At the r2SCAN+rVV10 level, triclinic Te3O7 (No. 2) shows a static k value of 18.8.

According to r2SCAN, rhombohedral CsSbF6 (No. 148) has a static k value of 4.7.

At the HSE06+D3 level, hexagonal BaH2 (No. 194) shows a static k value of 9.1.

According to PBEsol, vacancy-ordered double perovskite Cs2SnCl6 (+0.8% uniaxial strain along [001]) has a static k value of 6.1.

According to PBE, orthorhombic HfSiO4 (No. 65) has a static k value of 24.9. As measured, HfSiO4 (I41/amd) has a static permittivity of 9.71 (powder, LCR meter at 1 MHz).

At the PBE level, stishovite (SiO2) (+1.2% shear strain between [001] and [100]) shows a static k value of 11.6. Experiment gives unstrained SiO2 (amorphous, vitreous silica) a static permittivity of 3.8 (293 K).

At the r2SCAN level, tetragonal Li2PbSiO4 (No. 121) shows a static k value of 34.9.

According to r2SCAN+rVV10, celestine (SrSO4) (No. 62) has a static k value of 15.1. As measured, it has a static permittivity of 11.5 (celestite, at 1 MHz).

According to r2SCAN, orthorhombic GePN3 (No. 38) (on the lattice of SnPN3) (remark: doubtful) has a static k value of 12.4.

At the r2SCAN level, MoSBr (F-43m) shows a static k value of 8.2.

At the r2SCAN+rVV10 level, Li2Si4O9 (R-3) shows a static k value of 4.3.

At the PBE level, trigonal BeZnS2 (No. 156) shows a static k value of 8.3.

At the PBEsol level, rhombohedral ordered AlP0.5As0.5 (No. 160) (+2.4% biaxial strain in the (0001) plane, other dimensions held) shows a static k value of 11.4.

At the PBEsol level, monoclinic InGaAlBP4 (No. 8) (remark: doubtful) shows a static k value of 13.1.

According to PBEsol, anti-CdCl2-type Cs2O (R-3m) (+1% biaxial strain in the (0001) plane) has a static k value of 11.8.

At the r2SCAN level, tetragonal B2SO6 (No. 122) shows a static k value of 7.5.

According to PBEsol, cubic ordered Si0.25Ge0.75C (No. 215) (-3% biaxial strain in the (111) plane) has a static k value of 10.6.

According to r2SCAN, CaMgZr2N4 (P2/m) has a static k value of 76.3.

According to LDA, trigonal ordered Mg0.5Zn0.5Se (No. 156) has a static k value of 8.6.

At the PBEsol level, double perovskite Ba2ZnMoO6 (at 12 GPa) shows a static k value of 26.4.

At the PBE level, zinc-blende BP (No. 216) (+1.6% biaxial strain in the (001) plane) shows a static k value of 9.3. Experimentally, unstrained BP (F-43m) has a static permittivity of 11.

According to PBEsol, ScInN2 (P3m1) has a static k value of 13.0.

According to PBEsol, cubic CuAg3I4 (No. 215) (remark: doubtful) has a static k value of 7.5.

According to r2SCAN+rVV10, rhombohedral LiZn4P3 (No. 160) has a static k value of 28.6.

According to PBEsol, beta-Si3N4 (+1.2% biaxial strain in the (0001) plane) has a static k value of 8.2. In the lab, unstrained Si3N4 (P63/m) shows a static permittivity of 7.9 (ceramic, hot-pressed, at 10 GHz).

According to r2SCAN, hexagonal BiPO4 (No. 152) has a static k value of 20.9.

At the LDA level, rhombohedral ordered Al0.5In0.5N (No. 166) shows a static k value of 27.2.

At the r2SCAN+D4 level, CdAtIO6 (P212121) shows a static k value of 15.6.

At the r2SCAN level, monoclinic Li3TlCl6 (No. 12) shows a static k value of 12.5.

According to r2SCAN, SeO2 (Ama2) has a static k value of 9.7.

According to r2SCAN+D4, monoclinic MoO2Cl2 (No. 9) has a static k value of 5.7.

According to HSE06, Li2TiWO6 (R3) has a static k value of 22.3.